PtLuGe in Pnma was studied in r2SCAN, where its unscreened Drude ħω_p equals 4.27 eV, its minimum Drude plasma frequency over polarization directions equals 3.74 eV, its lowest volume plasmon energy E$_{p}$ equals 16.51 eV, its solar absorptivity of the opaque material equals 49 %, its light transmittance τ$_{v}$ of a 10 nm layer equals 33 % and its width of the hyperbolic region equals 0.00 eV.
GdH$_{2}$Br in R$\bar{3}$m was studied in r2SCAN+rVV10, where its energy above hull (E$_{hull}$) equals 0.0 meV/atom, its cohesive energy (E$_{coh}$) equals 3.85 eV/atom and its crystallographic density D$_{x}$ equals 6.19 g/cm^3.
Within r2SCAN+U, Na3Ni2SnO6 in P-1 is found to have a mean Bader charge on sodium atoms of 0.86 e, a mean Bader charge on nickel atoms of 1.34 e, a mean Bader charge on tin atoms of 2.47 e and a mean Bader charge on oxygen atoms of -1.29 e.
GaNi$_{6}$V in P4/mmm was studied in r2SCAN, where its elastic constant C$_{11}$ equals 320 GPa, its elastic constant C$_{12}$ equals 174 GPa, its elastic constant C$_{13}$ equals 176 GPa, its elastic constant C$_{33}$ equals 310 GPa, its elastic constant C$_{44}$ equals 144 GPa and its elastic constant C$_{66}$ equals 149 GPa.
Within r2SCAN, Cs2KMoOF5 in I4mm (remark: the magnetic order is undecided) is found to have a maximum local moment m$_{max}$ of 0.90 μ_B, a saturation magnetization of 0.00 T and an energy of the lowest non-ferromagnetic order relative to the ferromagnetic state of -1 meV per magnetic atom.
The (100) surface of CuPdHf in I4mm (8.4 Å thick film) was studied in HSE06, where its electron work function equals 4.05 eV.
C₃H₃AgN₂O₃S in P2₁/c, no. 14 was studied in r2SCAN+rVV10, where its electron effective mass equals 1.80 m0.
AlCu in Pmma was studied in r2SCAN, where its volume equals 13.0 Å³/atom. When AlCu (C2/m) is measured, the volume is 14.03 Å³/atom (diffraction).